crystal & space group & case & method & remark & theoretical smallest direct gap [eV] & experimental value \\
\hline
Pb2SnS3 & I4/mmm & on the lattice of Pb2SnSe3 & LDA & - & 0.178 & - \\
WGePbO6 & P2 & 2 GPa & HSE06@PBE & - & 4.676 & - \\
Al4AsBi3 & P-4m2 & - & PBE0 & - & 1.304 & - \\
Sc2InN3 & P-3m1 & - & r2SCAN0 & - & 4.397 & - \\
alpha-AlH3 & - & biaxial ε∥ = +1.5%, (0001) plane & GW (G0W0@PBE) & - & 4.662 & unstrained AlH3 (R-3c): optical gap 3.72 eV (powder, UV-vis diffuse reflectance absorption edge) \\
ordered PbS0.5Se0.5 (11-20) surface & P3m1 & 7.6-Å-thick slab & PBEsol & - & 1.656 & bulk PbS0.5Se0.5 (alloy, Fm-3m): band gap 0.33 eV (300 K) \\
ordered Mg0.5Zn0.5O & P3m1 & biaxial ε∥ = +2%, (0001) plane & GLLB-SC & - & 3.922 & Mg0.5Zn0.5O (alloy, P63mc): band gap 4.5 eV (film) \\
BeZn2S2Se & P3m1 & biaxial ε∥ = +3%, (0001) plane & HSE06@PBE & - & 3.073 & - \\
tetragonal PbO & - & +2.25% biaxial (001) strain at constant perpendicular cell length & PBE0@PBE & - & 3.872 & unstrained PbO (P4/nmm): smallest direct gap 2.84 eV (300 K, optical absorption) \\
Cu2CdSiSe4 & I-4 & under uniaxial strain of +1.5% in the [001] direction & rSCAN & - & 0.813 & - \\
YBi2O4Cl & P4/mmm & - & HSE06@PBE & - & 2.770 & - \\
1T-SnSe2 & P-3m1 & 2D sheet, 3-layer & WC & - & 0.853 & bulk SnSe2 (P-3m1): smallest direct gap 1.62 eV (optical measurement) \\
Y3TlZnP4 & P-43m & under uniaxial strain of +1.6% in the [111] direction & LDA & - & 1.640 & - \\
antifluorite Rb2S & Fm-3m & +1.6% biaxial strain in the (001) plane, other dimensions held & PBE & - & 2.436 & - \\
zinc-blende ZnS & F-43m & biaxial ε∥ = -1%, (001) plane & GW (G0W0@PBE) & - & 3.394 & unstrained ZnS (zincblende, F-43m): band gap 3.7 eV (300 K) \\
GaBP2 & P-4m2 & biaxial ε∥ = +3%, (001) plane & AM05 & - & 0.710 & - \\
moissanite-6H (SiC) & - & under uniaxial strain of +0.8% in the [0001] direction & PBE0@PBE & - & 4.785 & unstrained SiC (cubic, F-43m): smallest direct gap 6.0 eV (300 K) \\
BaMg2Sb2 & P-3m1 & +1.6% biaxial (0001) strain at constant perpendicular cell length & PW91 & - & 1.398 & - \\
zinc-blende GaP & - & - & GW (G0W0@PBE) & - & 2.674 & smallest direct gap 2.78 eV (E0 end point of the alloy series) \\
B3 AlP & - & - & PBE & - & 3.232 & smallest direct gap 3.62 eV (zincblende, 298 K) \\
GaAlO3 & Pmn21 & (100) surface, 10.7 Å film & PBE & doubtful: the cells may differ in a second way, such as a distortion that only some of them made, so their differences needn't come from the stated change & 2.533 & GaAlO3 (alloy, R-3c): band gap 6.45 eV (film, XPS energy-loss onset) \\
3R-AgInO2 & - & - & vdW-DF-cx & - & 0.876 & smallest direct gap 3.0 eV (3-layer polytype, powder, diffuse reflectance) \\
In2AlAs3 & P3m1 & -3.6% uniaxial strain along [11-20] & r2SCAN+D4 & - & 0.566 & - \\
InGaO3 & R3c & - & HSE06@PBE & - & 3.354 & InGaO3 (β-Ga2O3 type, C2/m): band gap 3.3 eV (approximate) \\